Calculated properties

compound & symmetry & case & observed & theory & remark & result \\
\hline
V2Co3Rh3 & Pmmm & - & - & r²SCAN & - & intensity reflection coefficient at 450 nm 68 %; intensity reflection coefficient at 550 nm 68 %; intensity reflection coefficient at 633 nm 68 %; intensity reflection coefficient at 650 nm 68 % \\
La₃Y₂NbN₆ & C2/m & - & - & r²SCAN & - & intensity reflection coefficient at 450 nm 25 %; intensity reflection coefficient at 550 nm 24 %; intensity reflection coefficient at 633 nm 15 %; intensity reflection coefficient at 650 nm 13 % \\
monolayer TiS3 on Bi(01-12) & - & - & - & r²SCAN+rVV10 & - & unrelaxed separation energy per unit area 0.388 J m-2; height of the monolayer above the substrate surface 3.375 Å; contact work function 4.168 eV; sheet-induced vacuum level shift 0.812 eV \\
SrGa₂As₂ & P2/m & (001) surface plane, outermost layer Ga, subsurface As, from the bulk band edges & - & r²SCAN & - & E_vac − E_CBM 3.24 eV \\
Tb5Tl3 & I4/mcm & - & - & r²SCAN & - & reflectance trough wavelength 490 nm; reflectance at the dip minimum 32 % \\
Ruddlesden–Popper Li₂SrTa₂O₇ & Cmcm & - & - & r²SCAN & - & 1D u_rms(Li) at 298 K 0.121 Å; 1D u_rms(Sr) at 298 K 0.081 Å; 1D u_rms(Ta) at 298 K 0.057 Å; 1D u_rms(O) at 298 K 0.087 Å \\
SrMn₂P₂ & I4/mmm & - & SrMn2P2 (trigonal CaAl2Si2-type, P-3m1): Debye temperature 329 K (single crystal, calorimetric, heat capacity) & r²SCAN & - & Pugh's ratio B/G 1.91; longitudinal speed of sound 4.65 km s⁻¹; transverse elastic wave velocity v_t 2.59 km s⁻¹; v_m 2.88 km s⁻¹; T_Debye 317 K; κ_min 0.75 W m⁻¹ K⁻¹ \\
orthorhombic iron tetraboride & - & - & - & r²SCAN & without LO-TO splitting & ω_max(Γ) 949 cm⁻¹ \\
Y₄O & C2/c & - & - & r²SCAN & - & largest site-resolved magnetic moment 0.05 Bohr magnetons; net magnetization 0.00 T; spin polarization ratio at the Fermi energy (absolute value) 0.00 % \\
ZrTeSe & P1 & P1-type order, 54% pairs of dissimilar atoms & - & PET-MAD-S 1.6 (machine-learned potential) & - & mean atomic volume 24.9 Å^3/atom \\
BiOI(001) on Gd₃BiO₃(100) & - & - & - & r²SCAN+rVV10 & - & work per unit area to separate the interface into two free surfaces 0.48 J m-2; minimum atom–atom distance between film and substrate 3.30 Å \\
W₃PdB₃ & Cmcm & - & - & r²SCAN & - & unscreened free-carrier plasma energy ħω_p 4.19 eV; minimum principal-axis bare plasma energy ħω_p,min 4.12 eV; percentage of solar radiation absorbed by an opaque slab 42 %; daylight transmittance of a 10 nm film 17 %; width of the photon-energy range with hyperbolic dispersion 0.00 eV; average interband contribution to Im(ε) in the 800–2500 nm range 41 \\
chalcopyrite ZnGeAs2 & I-42d & at 2 GPa & ZnGeAs2 (I-42d) at ambient pressure: volume 22.40 Å³/atom (diffraction) & r²SCAN & - & mean atomic volume 22.0 Å^3/atom \\
vanadyl molybdate & P4/n & - & - & r²SCAN+U+rVV10 & - & percent a-axis strain at 1% volumetric strain 0.12; percentage change in lattice constant c for a volume change of 1% 0.76 \\
V₄SiAs₂ & I4/mcm & - & - & r²SCAN+SOC & - & magnetocrystalline anisotropy energy per unit volume -0.39 MJ/m³; magnetocrystalline anisotropy energy -0.063 meV per magnetic atom \\
ScAsSe & P4/nmm & - & - & a learned potential, harmonic, on a structure that the potential relaxed and DFT didn't & - & minimum optical mode frequency at Γ from a machine-learning force field (MLFF, imaginary modes negative) -144 cm⁻¹; highest Γ-point phonon frequency without LO-TO splitting (machine-learning potential) 243 cm⁻¹; lowest phonon frequency at cell-doubling wavevectors from a machine-learning potential (negative if imaginary) -144 cm⁻¹; imaginary soft-mode frequency from an ML potential (most negative value, 0 if none) -144 cm⁻¹; MLIP maximum phonon frequency 269 cm⁻¹ \\
olivine-type Mg₂SnS₄ & - & F substitutional on S (F_S), Wyckoff position 8d at (0.17, 0.5, 0.24) & - & r²SCAN with HSE06 band edges & further charges may be stable & (1−/1+) charge transition level above the VBM 1.89 eV; (1−/1+) charge transition level below the CBM 1.35 eV \\
KHfS₂F & P2₁/m & vacancy on the K sublattice (V_K) & - & r²SCAN with HSE06 band edges & further charges may be stable & zero-phonon line (ZPL) for electron capture at q = 0 2.04 eV; relaxation energy for electron capture in charge state 0 0.98 eV; avg. phonon energy (e⁻ capture at q = 0) 26 meV; lower bound on the Huang–Rhys factor S for electron capture in charge state 0 37.5; classical energy barrier to non-radiative electron capture by the defect in charge state 0 0.29 eV; E_em (radiative e⁻ capture, initial charge 0) 1.07 eV \\
MgZr5P6 & C2/m & - & - & r²SCAN & - & elastic tensor component C11 228 GPa; elastic tensor component C12 64.6 GPa; elastic tensor component C13 89.6 GPa; elastic tensor component C22 227 GPa; elastic tensor component C23 92.9 GPa; elastic tensor component C33 201 GPa \\
In₂ON & P4/mmm & - & - & r²SCAN & - & shear elastic modulus 63 GPa; Young's modulus 165 GPa \\
AgBi₃Se₅ & C2/m & - & - & r²SCAN shifted to the HSE06 gap+SOC & - & calculated onset energy in excess of the band gap E_g 0.09 eV; lowest photon energy with direct absorption coefficient α_dir ≥ 10 μm⁻¹ 1.20 eV; 589 nm absorption coefficient due to k-conserving transitions 54 per μm; ideal solar cell efficiency for a 0.5 μm thick absorber with direct absorption only 8.6 % \\
Ni₃Sn₄ & C2/m & - & a = 12.214, b = 4.06, c = 5.219 Å (diffraction, on the paper's own axes), density 8.65 g/cm³ (298 K) & r²SCAN & - & lattice constant a 12.18 Å; unit-cell parameter b 4.059 Å; cell length c 5.203 Å; calculated density 8.708 g cm⁻³; mean NN distance 2.585 Å; β (conventional cell) 105.1 deg \\
Nb3V2Rh & Cmmm & - & - & r²SCAN & - & d_NN(Nb–V) 2.69 Å; d_NN(Nb–Rh) 2.74 Å \\
La2InTe & Cmcm & - & - & r²SCAN & - & incompressibility 53 GPa \\